Calculated properties

With DFT-r2SCAN, we obtain for RbCu2TaSe4 [Ama2] a volume of 27.0 Å³/atom. Experiment gives it a volume of 26.66 Å³/atom (diffraction).